Calculated properties

With HISS, we obtain for a (001) slab of ordered Ga<sub>0.5</sub>Al<sub>0.5</sub>P (P2<sub>1</sub>/m, monoclinic) (slab thickness = 6.4 Å) a surface EA of 2.86 eV.

With r2SCAN+rVV10, we obtain for YbOCl (R-3m) an electron occupation of the 5d subshell per ytterbium atom of 1.2, an ytterbium 5d band centre (filled states only, valence band top at zero) of -2.97 eV, an electron occupation of the 4f subshell per ytterbium atom of 13.1, an ytterbium 4f band centre (filled states only, valence band top at zero) of -1.58 eV, an electron occupation of the 2p subshell per oxygen atom of 4.9 and an oxygen 2p band centre (filled states only, valence band top at zero) of -2.43 eV.

With r2SCAN and PBEsol+U, we obtain for pyrite-type MnS<sub>2</sub> an ω<sub>LO</sub>,max of 263 1/cm.

With PET-OMat-S (machine-learned potential), we obtain for Ti3MoAlCo (Amm2) a volume per atom of 15.1 A^3/atom.

With r2SCAN+U, we obtain for Na<sub>2</sub>Li<sub>2</sub>NiF<sub>6</sub> (P-31m, trigonal) a formation energy from the elements of -2.84 eV per atom.

Calculations on BaAu<sub>4</sub> (C2/m, monoclinic) with r²SCAN yield a real part of the dielectric function at 633 nm of -0.70 and an imaginary permittivity ε″ at 633 nm of 16.

With r2SCAN+rVV10, we obtain for GeO (Pmn21) (at 600 K) a single-grain lattice thermal conductivity κ<sub>l</sub> (a axis, 100 nm grain) of 8.1 W/(m·K), a κ<sub>L</sub> along b in a single 100 nm grain of 1.1 W/(m·K) and a κ<sub>L</sub> along c in a single 100 nm grain of 3.4 W/(m·K).

In the lab, unstrained CuGaS2 (chalcopyrite, I-42d) shows a band gap of 2.38 eV (298 K). Calculations on chalcopyrite CuGaS<sub>2</sub> (ε<sub>biax</sub> = +1.5% in the (001) plane) with GW (G₀W₀@HSE06) yield a calculated lowest direct bandgap of 2.077 eV.

Calculations on Mg<sub>3</sub>BeTe<sub>4</sub> (P-43m, cubic) (temperature: 300) with Boltzmann equation in PET-MAD, on a structure that the potential relaxed and DFT didn't yield a directionally averaged lattice contribution to the thermal conductivity at room temperature (MLFF + BTE) of 16.17 W/(m·K), a largest eigenvalue of the κ<sub>l</sub> tensor at room temperature (MLIP + BTE) of 16.17 W/(m·K), a phonon thermal conductivity κ<sub>ph</sub> in the direction where it is lowest, from the Boltzmann equation with an ML potential at room temperature of 16.17 W/(m·K), a highest-to-lowest directional ratio of lattice thermal conductivity κ<sub>l</sub> at room temperature obtained by solving the BTE with a machine learning potential (MLP) of 1.00, an average lattice thermal conductivity without isotope scattering at room temperature from the Boltzmann transport equation with a machine-learned interatomic potential of 17.72 W/(m·K) and a phonon ⟨Γ/ω⟩ at room temperature (MLIP, BTE) of 0.79 %.

Calculations on a film of TaN(11-20) (P-62m) on cubic SrTe(100), coincidence cell 2 with r2SCAN+rVV10 yield a shortest interfacial contact distance of 2.70 Å.

Measurements on MoBr3 (Pmmn) find a volume of 28.53 Å³/atom (diffraction). With r2SCAN+U+rVV10, we obtain for MoBr3 (P63/mcm) a volume per atom of 29.9 A^3/atom.

With r²SCAN, we obtain for a neutral native O interstitial in SrCu<sub>2</sub>B<sub>2</sub>O<sub>6</sub> (I4/mcm, tetragonal) (44-atom host supercell) (remark: not the ground state; doubtful: the moment doesn't fit the electron count, so bands are partly filled on this k-mesh) a total spin moment m<sub>s</sub> of the cell of 7.5 μB and a largest on-site spin moment of 0.888 μB.

Calculations on a-Al-La-Ba-O-N (cation ratio Al:La:Ba = 71:15:14, N/(N+O) = 0.32) with r2SCAN+rVV10 (remark: a learned potential made the glass; this method failed its lab check; its conductivities tend to be low) yield a harmonic (Allen-Feldman) thermal conductivity at 600 K of 0.965 W/(m·K).

Calculations on BaMn2Si2O7 (C2/c) with r2SCAN+U and HSE06 yield a frequency of the strongest IR mode of 914 1/cm, an integrated intensity of the strongest infrared absorption band of 722 km/mol, a sum of infrared (IR) band intensities of 7365 km/mol and an ω<sub>LO</sub>,max of 1030 1/cm.

With MACE-MPA-0 (machine-learned potential), we obtain for NiAs-type ScTe (under biaxial strain of +2% in the (11-20) plane, other dimensions fixed) a lowest optical phonon frequency at Γ (imaginary shown as negative) of 100.1 1/cm.

Calculations on N on O's site in VO(PO4) (P4/n) (site 2c at 0.25 0.25 0.75) with r2SCAN+rVV10 with HSE06 band edges yield a no-phonon line energy for electron trapping by the defect in charge state 0 of 1.88 eV.

With r2SCAN+rVV10, we obtain for C<sub>13</sub>H<sub>9</sub>IN<sub>2</sub>O<sub>2</sub> (P-1, triclinic) an I-site V<sub>zz</sub> of 109 ×10²¹ V/m², a η of the EFG at I of 0.05, an absolute value of the nuclear quadrupole coupling constant of iodine of 1808 MHz and a position of the highest-frequency peak in the iodine NQR spectrum of 542 MHz.

Calculations on NbSnS<sub>2</sub>Se<sub>2</sub> (P-3m1, trigonal) (under biaxial strain of +2.4% in the (0001) plane, other dimensions fixed) with optB88-vdW yield a density of electronic states g(E) within roughly 0.2 eV on either side of the Fermi level of 0.434 states/eV per atom.

Calculations on C6H16Cl4N2O4Pd (P-1) with r2SCAN+rVV10 shifted to the HSE06 gap yield a direct absorption onset at α = 1 μm⁻¹ of 3.72 eV, a calculated optical absorption onset relative to E<sub>g</sub> of 0.16 eV, a direct absorption onset at α = 10 μm⁻¹ of 4.93 eV, a linear absorption coefficient (direct transitions, 589 nm) of 0.00 per μm and an ideal solar cell efficiency for a 0.5 μm thick absorber with direct absorption only of 0.4 %.

With EAM (force field), we obtain for L12 AuCu<sub>3</sub> (Pm-3m, cubic) a lowest optical phonon frequency at Γ (imaginary shown as negative) of 117.4 1/cm.

With r²SCAN, we obtain for Sc<sub>8</sub>Ag<sub>2</sub>In (C2/m, monoclinic) a largest spin magnetic moment in an atom-centered sphere of 0.23 μB.

With r2SCAN+rVV10, we obtain for Rb<sub>2</sub>Al<sub>2</sub>Si<sub>3</sub>S<sub>10</sub> (Fdd2, orthorhombic) a nearest-neighbour Si–S distance of 2.10 Å, a nearest-neighbour Al–S distance of 2.24 Å and a nearest-neighbour Rb–S distance of 3.37 Å.

Calculations on La<sub>2</sub>Pd<sub>3</sub>AgGa<sub>4</sub> (P-4m2, tetragonal) with r²SCAN yield a mean Bader effective charge Q<sub>B</sub> of La of 1.60 e, a mean Bader effective charge Q<sub>B</sub> of Pd of -1.00 e, a mean Bader effective charge Q<sub>B</sub> of Ag of -0.53 e and a mean Bader effective charge Q<sub>B</sub> of Ga of 0.09 e.

Calculations on MgTaCo<sub>2</sub> (P4/mmm, tetragonal) (ε<sub>biax</sub> = -0.8% in the (001) plane) with r²SCAN yield a lattice constant a of 3.015 Å, a c-axis lattice parameter of 6.238 Å, a D<sub>calc</sub> of 9.461 g/cm^3, a mean nearest-neighbour (NN) spacing of 2.599 Å, a minimum distance from Mg to its nearest neighbors of 2.735 Å and a d<sub>max</sub> from Mg to its first coordination shell of 3.119 Å.